Crystal  Space group  System  Functional  Result  measured
orthorhombic FeS₂  -  -  DFT (PBE)  V/N 14 A^3/atom  volume 13.61 Å³/atom (diffraction)
CaNa₂SbH  P4/mmm, No. 123  -  HSE06 hybrid DFT  theoretical minimum vertical gap between the valence and conduction bands 2.13 eV; theoretical density 3.19 g/cc; E_hull (compound itself excluded from the hull) 18 meV/atom  -
Na2Eu2Ti3O10  I4/mmm  -  r2SCAN meta-GGA  E_form -3.1 eV atom⁻¹  -
NiSi₂P₃  P1, No. 1  non-spin-polarized  r2SCAN meta-GGA  V/N 17 A^3/atom  -